Computed values

Pd3Hg2S2 (R-3m) by r²SCAN → magnetic moment 0.00 μB per atom
ThRh3B2 (P6/mmm) by r²SCAN → calculated energy gap 0.00 eV
YMn3O6 (Pban), double counting: following, kelvin: 600 by PBEsol+DMFT at 600 K → minimum of the magnetic-ion character at the VBM and at the CBM (DMFT, 0 if gapless or if the gap is set by a wide band) 53 %
Nb5Se4 (I4/m) by r2SCAN, from the optical spectrum → free-carrier plasma frequency ω_p 3.10 eV
Al3B4N (R3m) by r²SCAN → theoretical density 3.14 g/cm^3, energy relative to competing phases 168 meV/atom, cohesion energy 5.33 eV per atom, density of states at the Fermi level 0.12 per eV per atom
AlGaN2 (R-3m) by PET-OMAD-S (machine-learned potential) → shear modulus (VRH average) 159.8 GPa, Young's modulus (Voigt–Reuss–Hill average) 395.9 GPa, elastic stiffness c11 524.3 GPa, elastic stiffness c12 134.2 GPa, elastic stiffness c13 96.17 GPa, elastic stiffness c33 572.3 GPa
Rh2PbSb (P-6m2) by r²SCAN → V/N 19.9 Å^3/atom
CsPb3LaTe5 (R3m) by r2SCAN, of the electrons alone, at long wavelengths → birefringence magnitude 0.477, real part of the refractive index 3.094
Li2CdSiS4 (Pna21) by HSEsol → magnetic moment 0.00 μB per atom
Y2Ni2Sn (Immm) by GGA-PBE → theoretical density 6.81 g/cm^3, energy relative to competing phases 3 meV/atom, cohesion energy 4.81 eV per atom, density of states at the Fermi level 0.72 per eV per atom
MoAlB MAB phase (Cmcm) by PET-OMAD-S (machine-learned potential) → V/N 11.5 Å^3/atom; vs experiment: volume 11.61 Å³/atom (diffraction)
Li3V2O5 (C2/c) by r2SCAN+U → theoretical density 3.99 g/cm^3, energy relative to competing phases 42 meV/atom
H2N–Si(O)–CH2–Si–OH surface dimer (strain ε = +0.5%) by VASP (PBE, half hole) → core-level shift (CLS) of N 1s 0.05 eV, Si 2p core-level shift of the right atom 0.98 eV
Fr3Ra2SbBr4 (P4/mmm) by HSE → calculated min. direct gap 0.62 eV
YBr3(ClO2)2 (C2/m) by r2SCAN+rVV10 → frequency of the softest optical mode at the Brillouin-zone center -49 cm-1, highest zone-centre vibrational frequency including the LO shift 900 cm-1
HfIr3 (Pm-3m), -1.2% biaxial strain in the (001) plane by GGA-PBEsol → lowest optical-branch frequency at the BZ center (negative for an imaginary mode) 136.3 cm-1, ab-plane electron-phonon resistivity at room temperature 9.791 micro-ohm cm, phonon-induced electrical resistivity in the c direction at room temperature 9.828 micro-ohm cm, electron-phonon coupling parameter 0.346, electron mean free path (EMFP) at room temperature 10.38 nm